r2SCAN shifted to the HSE06 gap predicts that the cesium copper fluoride Cs4Cu3F10 (C2) has a refractive index at 589 nm (at 27° from c) of 1.52, a refractive index at 589 nm (at 54° from a) of 1.54 and a refractive index at 589 nm (along b) of 1.56.
HSE06 gives Na3Sr3AsSb2 (P-62m) (at 1.5 GPa) a calculated band gap of 1.8 eV.
HSE06 predicts that the barium copper zirconium sulfide BaCu2ZrS4 (I222) has a calculated band gap of 2.1 eV.
BLYP gives rock-salt ZrN (Fm-3m) a formation energy of -1.7 eV/atom. As measured, it has a formation enthalpy of -87 kcal/mol (298 K).
r2SCAN+rVV10 gives a random substitutional alloy of Mo0.75Cr0.25Te2 (P6_3/mmc) a mean sizes of spin moments in atomic spheres (Mo) of 0.39 μB, a mean sizes of spin moments in atomic spheres (Cr) of 2.46 μB and a mean sizes of spin moments in atomic spheres (Te) of 0.05 μB.
r2SCAN predicts that Ti3SiC2 on InGaAs2(110) has an interface energy of -0.561 J/m².
r2SCAN+rVV10 predicts that WMo2Te4Se2 (P3m1) has an electron density of states mass of 1.1 m_e, an effective density of conduction states at 300 K of 3e+19 per cm³, a distance to the next conduction band of 0.68 eV, a hole mass of 1.3 m_e, a hole density of states mass of 2.1 m_e and an effective density of valence states at 300 K of 7.5e+19 per cm³.
HSE06 gives the (Ge_Si + F_i) complex in diamond cubic Si (Fd-3m) a metastable transition level above valence band (0/-1) of 0.37 eV and a metastable transition level below conduction band (0/-1) of 0.77 eV.
PBEsol predicts that the magnesium zinc telluride MgZnTe2 (R3m) has a volume of 31 Å³/atom.
r2SCAN+rVV10 predicts that glassy Al0.83Hf0.17ON0.39 (remark: a learned potential made the glass) has a harmonic heat capacity (100 K) of 0.160 J/(g K), a harmonic heat capacity (150 K) of 0.275 J/(g K), a harmonic heat capacity (200 K) of 0.378 J/(g K), a harmonic heat capacity (250 K) of 0.463 J/(g K), a harmonic heat capacity (300 K) of 0.529 J/(g K) and a harmonic heat capacity (400 K) of 0.620 J/(g K).
r2SCAN+rVV10 shifted to the HSE06 gap gives Rb2KAg3P2 (R-3m) a calculated onset above band gap of 0.01 eV, an onset of direct absorption at 10 per μm of 2.42 eV, a direct absorption at 589 nm of 3.3 per μm and an efficiency of an ideal solar cell 0.5 μm thick by direct absorption of 21.9 %.
QSGW with the vertex predicts that cubic Cs2AgBiCl6 has a band gap by QSGW with the vertex of 3.86 eV and a least direct gap by QSGW with the vertex of 4.97 eV. As measured, Cs2AgBiCl6 (Fm-3m) has a band gap of 2.77 eV (cubic double perovskite, powder, optical absorption).
HLE17 gives C18H4F4N4S4 (P-1) a calculated band gap of 1.6 eV.
PET-MAD-S 1.6 (machine-learned potential) gives MgZrN2 (P3m1) an elastic constant C44 of 35.86 GPa, a Poisson's ratio (Hill average) of 0.308, a longitudinal speed of sound in a polycrystal of 7.450 km/s, a transverse speed of sound in a polycrystal of 3.924 km/s and an elastic Debye temperature of 559.8 K.
r2SCAN predicts that the thallium cadmium fluoride Tl3Cd2F7 (I4/mmm) has a mean Bader charge (Tl) of 0.88 e, a mean Bader charge (Cd) of 1.49 e and a mean Bader charge (F) of -0.80 e.
r2SCAN gives the calcium magnesium tin nitride Ca2MgSnN (P4/mmm) a reflectance (450 nm) of 36 %, a reflectance (550 nm) of 29 %, a reflectance (633 nm) of 30 % and a reflectance (650 nm) of 33 %.